crystal; space group; system; experiment; theory; remark; result
PtPdSi; I-4m2; -; -; PBEsol with the coupling to phonons; -; electronic heat capacity coefficient γel 2.73 mJ/(mol K²)
KNaAl2O(BO3)2; C2; -; -; r²SCAN; -; net magnetic moment μ 0.00 μ_B/atom
TiSiC2; P-4m2; -; -; HSEsol; doubtful: the step to a band edge, which was taken from another method's bands, may not hold here; calculated smallest valence-to-conduction band gap at the same k-point 1.505 eV
fluorite cadmium difluoride; Fm-3m; +2.4% biaxial strain in the (001) plane; unstrained CdF2 (Fm-3m): volume 13.03 Å³/atom (diffraction); PBEsol; -; V/N 13.3 Å³ per atom
YbLa2O4I; P4/mmm; -; -; r²SCAN; -; net magnetic moment μ 0.00 μ_B/atom
CaZnC2O6; R-3; -; -; HSE06; -; calculated smallest direct band-gap energy Eg,dir 7.15 eV
cubic barium zirconium oxide; Pm-3m; +1% uniaxial strain along [111], other dimensions held; unstrained BaZrO3 (cubic perovskite, Pm-3m): smallest direct gap 5.3 eV (Gamma-Gamma); HSE06@PBE; -; calculated smallest valence-to-conduction band gap at the same k-point 5.193 eV
Na2ZrSe3; C2/m; -; -; HSE06; -; calculated band gap 2.14 eV
AlScSb2O6; P2_1/c; -; -; r2SCAN+rVV10; -; V/N 11.6 Å³ per atom
ScLa3P4; Pm-3m; -; -; PBEsol; -; Debye temperature from elastic constants 351.3 K
Na3AlF6; Fm-3m; temperature: 300; Na3AlF6 (P21/c): volume 11.74 Å³/atom (diffraction); self-consistent phonons (a learned potential corrected by r2SCAN+rVV10, on DFT's structure as the potential relaxed it when warm); -; "minimum static SCPH frequency in the supercell at 300 K with a machine-learned potential corrected to r2SCAN -71 1/cm; SCPH static frequency of the lowest cell-doubling phonon at 300 K with an r2SCAN-corrected MLIP -71 1/cm; static frequency of the lowest-lying zone-centre optic mode at 300 K by SCPH with an interatomic potential corrected to the r2SCAN level -66 1/cm; SCPH anharmonicity parameter σ at T = 300 K with quantum nuclear motion, using an interatomic potential corrected to the r2SCAN level 0.61; SCPH volume V at T = 300 K with an interatomic potential corrected to the r2SCAN level 12.09 Å³ per atom; degree of anharmonicity σ at 300 K from SCPH with a machine-learned potential corrected to r2SCAN, neglecting zero-point vibrations 0.65"
MnCeSi2; Cmcm; -; -; r²SCAN; -; "density ρ 5.59 g/cm^3; energy relative to competing phases -21 meV per atom; cohesive energy of the solid 4.79 eV per atom; total DOS at the Fermi energy 0.70 per eV per atom"
RuFe3Li2O8; P4_332; -; -; r2SCAN+U; -; calculated band gap 1.15 eV
CdS (cadmium(II) sulfide); P6_3/mmc; -; CdS (P63mc): formation enthalpy -144 kJ/mol, or -0.746 eV/atom (298 K); PET-OMAD-S (machine-learned potential); -; E_f -0.50 eV per atom
PtS2; Fd-3m; on the lattice of SnS2; unstrained PtS2 (P-3m1): band gap 0.7 eV (powder, quoted from Hulliger); HSE06@PBE; -; calculated band gap 1.86 eV
Cs2TiI6 (cesium hexaiodotitanate); P-3m1; -; -; rev-vdW-DF2; -; net magnetic moment μ 0.00 μ_B/atom